When O₂S (Aea2) (at 0.5 GPa) is calculated with LDA, the mean atomic volume is 13.7 Å^3/atom. Experiment gives O2S (Aea2) at ambient pressure a volume of 18.45 Å³/atom (143 K, diffraction).

When UO₂F₂ (0001) covered by GaS (0001) is calculated with r2SCAN+rVV10, the W_sep is 0.15 J m-2, the shortest distance across the interface is 3.18 angstrom and the interfacial dipole energy is -0.72 eV.

We ran r2SCAN on AlMnPd₄ (Cmmm) and found that its shear elastic modulus is 53.5 GPa, its Young's modulus of elasticity is 145 GPa, its Poisson's ratio is 0.35, its density is 9.62 g/cm^3, its bulk modulus (K) is 161 GPa and its elastic anisotropy (universal index) is 1.5.

We ran r2SCAN on La2RuPdC (P4/mmm) and found that its ρλ product along the least favorable axis is 22.9 ×10⁻¹⁶ Ω m².

We ran r2SCAN on CrB-type CoY and found that its Fermi-level density of states is 0.26 per eV per atom.

When a Nb₃Te (100)/Ca₂Ta₂O₇ (100) stack, fit 2 is calculated with r2SCAN+rVV10 with HSE06 band edges (remark: this method failed a lab check: a barrier's change between two metals on one substrate), the φBn is 1.42 eV and the φBp is 2.29 eV.

When the (1 1 1) surface of hieratite (F₆K₂Si) (outermost layer K, subsurface 3 F, from the bulk band edges) is calculated with HSE06, the VBM depth below vacuum is 9.48 eV.

When AgAl₂CuS₄ (I-42m) is calculated with PBEsol, the mean atomic volume is 19.3 Å^3/atom.

When Se₇Sn₅ (C2/m) is calculated with HSE06, the formation energy is -0.38 eV atom⁻¹.

We ran PET-OMat-S (machine-learned potential) on the (110) surface of La2Rh2Ga (Cmce) (10.1 Å film) and found that its surface energy σ is 0.97 J m-2.

We ran r2SCAN on Cu₂F₉KRb₃ (P-3m1) and found that its magnitude of e²qQ/h at the Cu site is 72.0 MHz and its highest-frequency Cu NQR line is 36.0 MHz.

We ran r2SCAN+D3(BJ) on InLuS₃ (Cmc2₁) and found that its formation energy is -1.58 eV atom⁻¹.